DFT results

Crystal  Space group  Case  Theory  Remark  Result  lab value
Ga2O3 (gallium sesquioxide)  P63/mmc, No. 194  -  r²SCAN  -  atomic volume 10.3 Å^3/atom  Ga2O3 (C2/m): volume = 10.44 Å³/atom (273 K, diffraction)
TiCoCu2Se4  I-42m, No. 121  -  PET-OMat-S (machine-learned potential)  -  elastic modulus C44 15.37 GPa; Poisson's ratio (Voigt–Reuss–Hill average) 0.415; longitudinal wave velocity of the polycrystalline aggregate 4.034 km/s; polycrystalline transverse sound velocity 1.534 km/s; Debye temperature ΘD from the average sound velocity 184.9 K  -
Al3P2As  P-4m2, No. 115  neutral Al monovacancy (VAl) (site 4 of 4), simulation box of 48 atoms  DD-r2SCANH  doubtful  total magnetization of the cell 0.500 Bohr magnetons; max. atomic spin moment ms 0.054 Bohr magnetons  -
ZnCu3F8  P1, No. 1  -  r2SCAN shifted to the HSE06 gap  -  direct absorption onset at α = 1 μm⁻¹ 4.29 eV; calculated absorption onset relative to the band gap 0.03 eV; direct absorption onset at α = 10 μm⁻¹ 4.30 eV; direct optical absorption coefficient α at λ = 589 nm 0.00 per μm; ideal PCE at 0.5 μm absorber thickness (direct transitions only) 0.0 %  -
Nb4SbS8  P63/mmc, No. 194  -  r²SCAN  -  N(EF) with SOC 0.29 per eV per atom  -
PdZrF6  R-3  -  r²SCAN  -  band gap pressure coefficient -33.5 meV/GPa; calculated band-gap deformation potential dE_g/d ln V 0.28 eV; calculated direct-gap volume deformation potential aV 0.32 eV; d ln μ/d ln V of the magnetic moment μ -0.02; B 8.3 GPa  -
anatase TiO2  I41/amd  -  evGW0  -  calculated band gap 4.18 eV  band gap = 3.2 eV (anatase)
Li5NAt2  Immm, No. 71  -  r²SCAN  -  n-type DOS effective mass 0.26 m_0; CB effective density of states at 300 K 3.4e+18 cm^-3; spacing of the two lowest CBs 2.29 eV; effective mass of holes 4.5 m_0; hole density-of-states effective mass 7.6 m_0; effective density of states for holes at T = 300 K 5.3e+20 cm^-3  -
Al7BN8  Cm, No. 8  C interstitial defect (C_{i})  DD-RSH-CAM  -  charge-state transition level (1+/0) referenced to the VBM 3.14 eV; charge-state transition level (1+/0) under the CBM 2.82 eV; charge-state transition level (0/1-) referenced to the VBM 4.15 eV; charge-state transition level (0/1-) under the CBM 1.81 eV  -
CuKRbF6  P312, No. 149  -  r²SCAN  -  NN Cu–F separation 1.83 Å; NN K–F separation 2.59 Å; NN Rb–F separation 2.85 Å  -
Pd9CrNb2  P4/mmm, No. 123  -  r²SCAN  -  plasma frequency 2.60 eV; rms electron group velocity at EF 3.73 ×10⁵ m/s; electrical resistivity times electron MFP 30.9 ×10⁻¹⁶ Ω m²; ħω_p,min 1.80 eV; maximum plasma frequency 2.92 eV; ρλ product along the best axis 24.4 ×10⁻¹⁶ Ω m²  -
AlCuBa  Pnma, No. 62  -  r²SCAN  -  NN Cu–Al separation 2.47 Å; NN Ba–Cu separation 3.07 Å  -